scheelite-type PrAsO₄ by DFT (r2SCAN) -> average on-site harmonic force constant for praseodymium 209 N/m, average on-site harmonic force constant for arsenic 757 N/m, average on-site harmonic force constant for oxygen 254 N/m
BaSrMgSi2O7 (space group P21), at 300 K by DFT (r2SCAN) -> frequency below which phonons contribute 50% of κ_L in 100 nm grains 60 cm⁻¹, frequency below which phonons contribute 90% of κ_L in 100 nm grains 383 cm⁻¹
IrVTa₂ (space group No. 225) by DFT (r2SCAN) (remark: metallic, and in good metals electrons carry most of the heat) -> bulk modulus divided by modulus of rigidity 2.58, speed of sound (longitudinal) 4.93 km s⁻¹, shear-wave speed c_s 2.49 km s⁻¹, average sound velocity 2.80 km s⁻¹, θ_Debye 333 K, κ_min 0.88 W/mK
TaAlSrBaO₆ (110) surface (space group No. 216) by DFT (r2SCAN) -> surface ionization potential 6.11 eV
CrGaNa₂O₄ (space group No. 10) by r2SCAN+U -> separation of the two highest valence bands in the VBM spin channel 0.07 eV
matlockite (PbClF) (space group No. 129), n-type conduction by HSE06+SOC -> Seebeck coefficient at 600 K and a carrier concentration of 1e+18 cm⁻³ -504 μV K⁻¹, Seebeck coefficient at 600 K and a carrier concentration of 1e+19 cm⁻³ -309 μV K⁻¹, Seebeck coefficient at 600 K and a carrier concentration of 1e+20 cm⁻³ -141 μV K⁻¹, Seebeck coefficient at 600 K and a carrier concentration of 1e+21 cm⁻³ -100 μV K⁻¹
Co3TeO6 (space group R3) by r2SCAN+U (remark: without LO-TO splitting) -> highest phonon wavenumber at q = 0 (without LO–TO splitting) 676 cm⁻¹
TiHf₃Sc₄N₈ (space group No. 166) by DFT (r2SCAN) -> mean atomic volume 11.2 A^3/atom
NaCl-type AlSb by r2SCAN+rVV10 -> formation enthalpy 0.03 eV atom⁻¹ [expt.: AlSb (zincblende, F-43m): formation enthalpy = -50.4 kJ/mol (298.15 K)]
α-Si3N4 (space group P31c), As on N's site, site 6c at 0.0 0.69 0.04 by r2SCAN with HSE06 band edges (remark: further charges may be stable) -> emission bandwidth at 300 K for electron capture by a center of charge +1 0.61 eV
Cd4Te3Se (space group P-43m), V on Cd's site, in the growth that favours it most by r2SCAN+rVV10 with HSE06 band edges -> defect formation energy at the valence band maximum (q = +2) 0.98 eV, defect formation energy at the valence band maximum (q = +1) 0.58 eV, defect formation energy at the valence band maximum (q = 0) 1.38 eV, defect formation energy at the valence band maximum (q = -1) 3.63 eV
Pt₃TcO₆ (space group No. 65), under biaxial strain of +1.5% in the (010) plane by hybrid DFT (HSE06) -> mean atomic volume 11.3 A^3/atom
Hg₄CdMgTe₆ (space group No. 156) by DFT (PBEsol) (remark: without LO-TO splitting) -> highest phonon wavenumber at q = 0 (without LO–TO splitting) 253 cm⁻¹
AlBa₅ (space group No. 12) by DFT (r2SCAN) -> mean atomic volume 55.9 A^3/atom
A15 PtV₃ by DFT (r2SCAN) -> volume-specific absorption cross-section σ_abs/V of a small sphere in H₂O (400–700 nm) 11 μm²/μm³, volume-specific absorption cross-section σ_abs/V of a small sphere in H₂O (700–1350 nm) 2.6 μm²/μm³
In₂Te₃ (space group No. 8) by r2SCAN+rVV10 -> hole band mass in a direction inclined at 7° to [001] 0.24 m0, m_h* (∥ b) 0.63 m0, valence-band hole effective mass at an angle of 7° to the reciprocal axis a* 2.5 m0 [expt.: In2Te3 (α, F-43m): hole mass = 1.23 m_e]
BiAu₂Sr₂ (space group No. 71) by r2SCAN+rVV10 -> mean atomic volume 28.0 A^3/atom
AuRh₃Y₄ (space group No. 123) by DFT (r2SCAN) -> volume-specific absorption cross-section σ_abs/V of a small sphere in H₂O (400–700 nm) 25 μm²/μm³, volume-specific absorption cross-section σ_abs/V of a small sphere in H₂O (700–1350 nm) 6.7 μm²/μm³
Pd₅GeSb (space group No. 123) by DFT (r2SCAN) -> Pd 4d projected DOS at the Fermi level (states/eV per Pd atom) 0.27, Ge 4s projected DOS at the Fermi level (states/eV per Ge atom) 0.093, Ge 4p projected DOS at the Fermi level (states/eV per Ge atom) 0.15, Sb 5s projected DOS at the Fermi level (states/eV per Sb atom) 0.047, Sb 5p projected DOS at the Fermi level (states/eV per Sb atom) 0.74
stannite SnZnAg₂S₄, under biaxial strain of +0.5% in the (110) plane by DFT (r2SCAN) (remark: without LO-TO splitting) -> highest phonon wavenumber at q = 0 (without LO–TO splitting) 336 cm⁻¹
Bi₂LaBaS₆ (space group No. 14) by r2SCAN+rVV10 -> La quadrupolar coupling constant C_Q (absolute value) 26.6 MHz, maximum lanthanum nuclear quadrupole resonance (NQR) frequency 5.24 MHz
MoW₃Ta₃ (space group No. 160) by DFT (r2SCAN) -> density of states within about 0.4 eV of the Fermi energy 0.591 states/eV per atom
AuLiS (space group No. 70) by DFT (r2SCAN) -> high-frequency relative permittivity 6.26, ionic dielectric constant ε_ion 3.78, refractive index 2.50, birefringence Δn 0.086, sub-gap reflectivity R 0.184, high-frequency polarizability α_∞ 8.69 Å³ per formula unit
LiTcO₄·3H₂O (space group No. 186) by r2SCAN and r2SCAN+rVV10 -> maximum Pockels coefficient r_max 0.82 pm/V, largest EO figure of merit n³r 3.90 pm/V, largest n³r divided by the dielectric constant along the field 0.75 pm/V
BiNbO4 (space group P-1) by DFT (r2SCAN) -> mean atomic volume 13.8 A^3/atom [expt.: volume = 13.55 Å³/atom (diffraction)]
Al₂ZnTe₂Se₂ (space group No. 1) by r2SCAN+rVV10 and r2SCAN -> frequency ω of the strongest infrared-active mode 290 cm⁻¹, integrated molar absorption coefficient of the strongest IR band 464 km/mol, infrared intensity sum 1990 km/mol, maximum polar LO phonon wavenumber 375 cm⁻¹
Au₃NbZr₄ (space group No. 123) by DFT (r2SCAN) -> spectral width of the hyperbolic regime 0.00 eV, absorptive part ε_2 of the interband dielectric function averaged from 800 to 2500 nm 52
Ba4La3F17 (space group P1), O on F's site, site 1a at 0.06 0.29 0.96 by r2SCAN with HSE06 band edges -> emission bandwidth at 300 K for electron capture by a center of charge 0 0.81 eV
Li₁₂Na₂KRbSi₄O₁₆ (space group No. 87) by hybrid DFT (HSE06) -> calculated E_g 6.68 eV
Ba₅Si₂Te (space group No. 140) by DFT (r2SCAN) -> density of states at the Fermi energy including spin-orbit interaction 0.62 per eV per atom
thortveitite-type Mg₂As₂O₇ by r2SCANh, of the electrons alone, at long wavelengths -> birefringence Δn 0.045, refractive index 1.696
orthorhombic NiGe by HSE12s -> softest optical mode frequency at q = 0 (negative if unstable) 106.7 cm⁻¹